Simulation summary

monoclinic V₃Mo₃Ru (P2₁/m) was studied in r2SCAN, where its N(EF) equals 0.53 per eV per atom. NaGeB6 (Cmce) was studied in r2SCAN, where its magnetic moment per atom equals 0.00 Bohr magnetons per atom. PtIrI6Br (P312) was studied in r2SCAN+rVV10, where its VB1–VB2 splitting equals 0.50 eV. Zn4MnO5 (P3m1) was studied in HSE06, where its computed smallest direct gap equals 1.52 eV. monoclinic MgSn₅S₆ (C2/m) was studied in HSE06, where its computed Eg^dir equals 0.720 eV. Within r2SCAN, HfNH (F-43m) (at 300 K) is found to have a median mean free path of heat-carrying phonons of 110 nm, a κ-weighted median phonon speed of 3.2 km/s and a median phonon lifetime (heat-carrying modes) of 28 ps. tetragonal Cs₂CdPdCl₆ (I4/mmm) was studied in r2SCAN+rVV10, where its energy above hull (E_hull) equals 37 meV atom⁻¹, its cohesive energy of the solid equals 3.13 eV atom⁻¹ and its density equals 4.12 g/cm³. Within r2SCAN, monoclinic Sr₈RhGa₂ (C2/m) is found to have a heat of formation of -0.20 eV atom⁻¹. rhombohedral Mg₇Hg₈TcSe₈S₈ (R3m) (pH: 7) was studied in a Pourbaix diagram (r2SCAN+rVV10, with tabulated energies of ions and oxides), where its Pourbaix decomposition energy at pH 7 and 1.23 V equals 3.54 eV atom⁻¹, its dissolved plus gaseous atom fraction on an O- and H-free basis (pH = 7, E = 1.23 V) equals 100 % and its Pilling–Bedworth ratio for the O-containing solids formed at pH 7 and 1.23 V equals 0.0. Within r2SCAN, tetragonal HfZr₂In (P4/mmm) (remark: doubtful) is found to have an average vF of 2.998 10⁵ m/s. SrAu2Ge2 (I4/mmm) was studied in r2SCAN, where its Sr root mean square displacement (1D RMSD) at 298 K equals 0.103 Å, its Au root mean square displacement (1D RMSD) at 298 K equals 0.142 Å and its Ge root mean square displacement (1D RMSD) at 298 K equals 0.122 Å. orthorhombic Zr₉V₄S (Cmcm) was studied in r2SCAN, where its square root of the a-axis mean-square displacement of S at 298 K equals 0.099 Å, its √⟨u_b²⟩ of S at 298 K equals 0.097 Å and its u_rms of S along c at 298 K equals 0.080 Å. Within LDA, the (110) surface of Ag2SiAs2 (I-42d) (9.6 Å film) (remark: doubtful: it includes the strain energy of another functional's geometry) is found to have a γ_surf of 0.60 J/m2. Within r2SCAN, monoclinic Ca₃Pt₃Al₈ (C2/m) is found to have a second-order elastic constant C11 of 141 GPa, a second-order elastic constant C12 of 50.8 GPa, a second-order elastic constant C13 of 61.2 GPa, a second-order elastic constant C22 of 184 GPa, a second-order elastic constant C23 of 66.5 GPa and a second-order elastic constant C33 of 170 GPa. rhombohedral MgMnPd₂ (R3̄m) was studied in r2SCAN, where its density of states within about 0.4 eV of the Fermi energy equals 0.400 states/eV per atom and its highest spin moment of any atom equals 4.157 μ_B. Within r2SCAN, Mg4ZnIn5 (P-1) is found to have a Zn 3d PDOS per atom integrated over occupied states of 10, a centre of gravity of the occupied Zn 3d states with respect to the Fermi energy of -7.51 eV, an In 5s PDOS per atom integrated over occupied states of 1.4, a centre of gravity of the occupied In 5s states with respect to the Fermi energy of -5.30 eV, an In 5p PDOS per atom integrated over occupied states of 2.6 and a centre of gravity of the occupied In 5p states with respect to the Fermi energy of -3.21 eV.